r2SCAN+rVV10 gives Ni₅GeSe₂ (No. 139) an electron occupation of the 3d subshell per nickel atom of 8.8, a mean energy of the filled nickel 3d states measured from the Fermi level of -2.32 eV, an electron occupation of the 4s subshell per germanium atom of 1.5, a mean energy of the filled germanium 4s states measured from the Fermi level of -10.29 eV, an electron occupation of the 4p subshell per germanium atom of 3.1 and a mean energy of the filled germanium 4p states measured from the Fermi level of -5.17 eV.
r2SCAN meta-GGA gives zinc-blende magnesium selenide (No. 216) (remark: signs depend on the cell's orientation) a second-order non-linear optical coefficient d14 of 3.44 pm/V.
r2SCAN meta-GGA predicts that CaBi₂TiO₆ (No. 146) has an ε_inf of 5.59, an ionic permittivity of 29.4, a RI of 2.37, a birefringence Δn of 0.132, a reflectance R (hν < Eg) of 0.165 and an electronic part of the polarisability (αel) of 20.3 Å³ per formula unit.
r2SCAN meta-GGA predicts that SrRu2Te5 (Pmn21) has a theoretical band gap of 0.00 eV.
r2SCAN+rVV10 gives CdTe(110)/YBO₃(100) a work of separation per unit area of 0.890 J/m², a shortest nearest-neighbour distance across the interface of 2.26 Å and an interface dipole potential of 1.30 eV.
r2SCAN meta-GGA predicts that CaMg9Zn2 (I41/amd) has a DOS(EF) of 0.33 per eV per atom.
r2SCAN meta-GGA predicts that a dilute Cd solute in Hf3Ge2 (P4/mbm) has a ΔH_sol(Cd on Ge site) of 1.34 eV, a solution energy of Cd on the Ge site at saturation of 1.34 eV, a Cd_Ge defect relaxation volume ΔV_rel of 7.1 Å3 and a binding energy between a vacancy and substitutional cadmium on the germanium site of -0.19 eV.
r2SCAN+rVV10 predicts that GaCl (gallium(I) chloride) (No. 12) has a CBM effective mass of 0.54 m_0.
r2SCAN+rVV10 gives C₁₆H₁₅NOS (No. 9) a V/N of 9.2 Å^3/atom.
HSE06 hybrid DFT predicts that substitutional C on the O site next to an interstitial Cu atom in α-aluminium oxide (No. 167) (remark: C_O–Cu_i(+7) may not be converged; the host may rearrange around C_O–Cu_i(+7); a level of C_O–Cu_i may be missing) has a net spin moment at charge +7 of 0 μ_B.
In experiments on CaCu3Ti4O12 (Im-3), the bulk modulus is 212 GPa (powder, energy-dispersive X-ray diffraction to 46 GPa at room temperature). r2SCAN meta-GGA gives A-site-ordered perovskite calcium copper titanium oxide an incompressibility of 228 GPa.
r2SCAN meta-GGA predicts that NiPd3Ga2 (Ibam) has an absolute value of the nuclear quadrupole coupling constant of gallium of 18.1 MHz and a highest Ga NQR frequency of 9.11 MHz.
HSE06 hybrid DFT predicts that substitutional Al on the Zn site next to a Te-site vacancy in cubic zinc telluride (remark: the host may rearrange around Al_Zn–v_Te(-1); Al_Zn–v_Te can rearrange into a lower defect; v_Te can rearrange into a lower defect) has an E_bind (EF at the CBM, positive means attraction) of 1.86 eV.
r2SCAN meta-GGA gives Ca₅Mg₂Al (No. 55) an interband contribution to ε2 at 3 eV of 3.8 and an interband contribution to ε2 at 5 eV of 2.8.
r2SCAN+SOC gives CuNbO₃ (No. 14) (remark: The undoped crystal's own electrons and holes change the coefficient by 10 μV/K or more up to 10¹⁸ per cm³ at 600 K and up to 10²⁰ at 900 K, and the second set's often at heavier doping and lower temperature too. Those values, of which some even have their sign reversed, hang on the gap, and on giving electrons and holes the same relaxation time. r2SCAN usually makes a gap too narrow. HSE06 gives these bands a gap of 1.80 eV) an intrinsic Seebeck coefficient at 600 K of -500 μV K⁻¹ and an intrinsic Seebeck coefficient at 900 K of -429 μV K⁻¹.
r2SCAN+rVV10 gives Na3TiV2Te6 (C2/m) a magnetization M of 0.42 μB per atom.
r2SCAN+rVV10 shifted to the HSE06 gap gives C₁₀H₁₂S₃ (No. 12) a theoretical offset of the absorption onset above the band gap of 0.04 eV, a photon energy at which the direct absorption coefficient reaches 10 μm⁻¹ of 2.75 eV, a direct absorption coefficient at 589 nm of 0.00 per μm and a photovoltaic efficiency limit of a 0.5 μm film from direct optical transitions of 7.1 %.
HSE06 hybrid DFT predicts that ZrRu₄Sn₃ (No. 139) has a theoretical band gap including spin-orbit coupling of 0.00 eV.
DFT (PBEsol) predicts that Y₂TiInN (No. 123) has a ΔEf of -1.01 eV/atom.
DFT (PBEsol) gives Sc₄AsSe₃ (No. 65) a V/N of 19.7 Å^3/atom.
r2SCAN+SOC predicts that electrons in the conduction band of BiGeF₅ (No. 1) has a thermoelectric power at 900 K and a carrier density of 1e+18 cm⁻³ of -740 μV K⁻¹, a thermoelectric power at 900 K and a carrier density of 1e+19 cm⁻³ of -542 μV K⁻¹, a thermoelectric power at 900 K and a carrier density of 1e+20 cm⁻³ of -344 μV K⁻¹ and a thermoelectric power at 900 K and a carrier density of 1e+21 cm⁻³ of -148 μV K⁻¹.
r2SCAN with HSE06 band edges gives a Ge-site vacancy in pyrite-type GeN₂ a PL band width W(300 K) for electron capture by the -3 state of 0.34 eV.
DFT (PBEsol) predicts that Zn₂GeO₄ (zinc orthogermanate) (No. 65) (lattice parameters set to Zn₂SnO₄ values) has a frequency of the lowest Γ-point optical mode (negative values denote imaginary frequencies) of -67.68 cm⁻¹.
As measured, Zr3N4 (I-43d) has a bulk modulus of 217 GPa (give or take 20, corrected for porosity, by picosecond laser ultrasonics, on a porous, oxygen-bearing polycrystal). r2SCAN meta-GGA predicts that Zr₃N₄ (trizirconium tetranitride) (No. 166) has a rate of change of the band gap with pressure of -6.8 meV/GPa, a theoretical band gap volume deformation potential of 1.41 eV, a theoretical change in the smallest direct energy gap per unit volumetric strain of 2.55 eV and a bulk modulus of elasticity of 208 GPa.